Simulation summary

Cs2CuPaS4 [Fddd, no. 70] | r2SCAN+rVV10 | atomic volume: 33 Å3/atom
AgCuSn [R3m, no. 160] | r2SCAN | volumetric mass density: 8.753 g cm⁻³ | average nearest-neighbour interatomic distance: 2.679 Å | a: 3.161 Å | lattice parameter c: 19.08 Å | mean bond length between the Cu site and its 12 nearest neighbours: 2.925 Å
yttrium(III) fluoride (YF3) [Pmmn, no. 59] | r2SCAN | volumetric mass density: 5.21 g cm⁻³; vs measured: YF3 (orthorhombic YF3 type, Pnma): density 5.069 g/cm³ (X-ray density, X-ray diffraction)
InO8Sb2Y [P2/c, no. 13] | a calculation of effective masses (r2SCAN on HSE06's structure, without spin-orbit coupling) | hole effective mass in the lightest direction: 3.82 m₀ | largest principal effective mass of holes: 23.22 m₀ | energy separation between the highest and second-highest valence bands at the VBM k-point: 0.27 eV | minimum energy separation to the next conduction band for states near the CBM: 1.77 eV | minimum splitting between the top two valence bands near the VBM: 0.03 eV | abs(Ec↑ − Ec↓): 0.00 eV
ordered Sc0.5In0.5N [P4/mmm, no. 123] | SCAN | average electron effective mass: 0.14 m₀
ordered Sr3Al0.5Ga0.5N3 [P-6, no. 174] | PET-OMat-S (machine-learned potential) | incompressibility: 59 GPa
AlZn3 [Pm-3m, no. 221] | r2SCAN | volumetric mass density: 6.23 g cm⁻³ | total density of states (TDOS) at EF: 0.281 per eV per atom
zinc antimonite (ZnSb2O4) [P4_2/mbc, no. 135] | r2SCAN+rVV10 | electron density-of-states effective mass: 4.60 m₀ | electron effective mass in the lightest direction: 0.63 m₀ | electron effective mass in the heaviest direction: 3.66 m₀ | splitting between the lowest and next conduction bands at the conduction band minimum: 0.33 eV | valence-band DOS effective mass: 6.29 m₀ | hole effective mass in the lightest direction: 1.89 m₀
lithium nitride hydride (Li4NH) [I4_1/a, no. 88] | r2SCAN | volumetric mass density: 1.23 g cm⁻³ | E_compound − E_competing phases: -3 meV atom⁻¹
TiAl3-type Pd3Tl [I4/mmm, no. 139] | linear response in PBEsol, with spin-orbit coupling | electron-phonon coupling constant λ including spin-orbit coupling: 0.13
BrH2O2Sc [P4_22_12, no. 94] | r2SCAN+rVV10 | ΔEf: -2.1 eV atom⁻¹
PdTe2 [P-3m1] | vdW-DF-cx | magnetic moment: 0.0 μB/atom
FSeSr [Cmce, no. 64] | HSE06 | calculated minimum direct energy gap: 2.44 eV
AlInSe4Zn [R3m, no. 160] | HSE06 | calculated band gap Eg: 1.0 eV
CoAgAl2 [Fm-3m] | PBE | ΔEf: -0.2 eV atom⁻¹
CuZnAsSe4 [I-4] | r2SCAN | ΔEf: -0.3 eV atom⁻¹
Ba2ZnWO6 [Fm-3m], at 2 GPa | PBEsol | atomic volume: 13 Å3/atom; vs measured: Ba2ZnWO6 (Fm-3m) at ambient pressure: volume 13.37 Å³/atom (diffraction)
rutile-type iridium(IV) oxide | isotropic Eliashberg theory in PBEsol | isotropic Migdal–Eliashberg critical temperature: 0.0 K
PtTiZr2 [P4_2/mmc, no. 131] | r2SCAN | volumetric mass density: 9.38 g cm⁻³ | E_compound − E_competing phases: 68 meV atom⁻¹ | cohesive energy per atom: 6.02 eV atom⁻¹ | total density of states (TDOS) at EF: 0.98 per eV per atom
TaCrAlC [P-3m1], Ti substituting for Ta, 25% Ti | LDA (remark: doubtful: the average over energy may be far from the value at the Fermi level itself, and can even change the other way) | density of states N(E) averaged over approximately EF ± 0.4 eV: 0.579 states/eV per atom
MnO3V [Cc, no. 9] | r2SCAN+U | volumetric mass density: 4.92 g cm⁻³ | E_compound − E_competing phases: 63 meV atom⁻¹
BNaO6Si2 [P4_3, no. 78] | PBEsol | ΔEf: -2.6 eV atom⁻¹
Co4GaNi [P-6, no. 174] | r2SCAN | magnetic moment: 1.2 μB/atom
SrCa2NSb [P4/mmm] | LAK | ΔEf: -1.1 eV atom⁻¹